wurtzite AlN in P6$_{3}$mc, hexagonal, +1.5% biaxial strain in the (0001) plane / DFT-PBE / hole mass (harmonic mean over directions): 0.642 m_e / energy relative to the unstrained cell: 6.340 meV/atom / mean in-plane stress, positive in tension: 6.328 GPa
Ta$_{3}$VO$_{10}$ in Pm, monoclinic, +3% biaxial strain in the (001) plane / DFT-PBEsol / hole mass (harmonic mean over directions): 2.898 m_e / energy relative to the unstrained cell: 18.18 meV/atom / mean in-plane stress, positive in tension: 7.097 GPa
cuprite (Cu$_{2}$O) / DFT-PBEsol / hole mass (harmonic mean over directions): 0.348 m_e / shear modulus (Hill average): 5.65 GPa / Young's modulus (Hill average): 16.72 GPa / elastic constant C11: 140.1 GPa / elastic constant C12: 125.2 GPa [experiment: hole mass = 0.58 m_e (cyclotron resonance), shear modulus = 10.3 GPa (single crystal, ultrasonic), Young's modulus = 30.1 GPa, C11 = 126.1 GPa (cuprite, 293 K), C12 = 108.6 GPa (cuprite, 293 K)]
TiSiC$_{2}$ in P$\bar{4}$m2, tetragonal, +2% biaxial strain in the (110) plane, other dimensions held / BLYP / hole mass (harmonic mean over directions): 1.319 m_e / energy relative to the unstrained cell: 10.52 meV/atom / mean in-plane stress, positive in tension: 6.763 GPa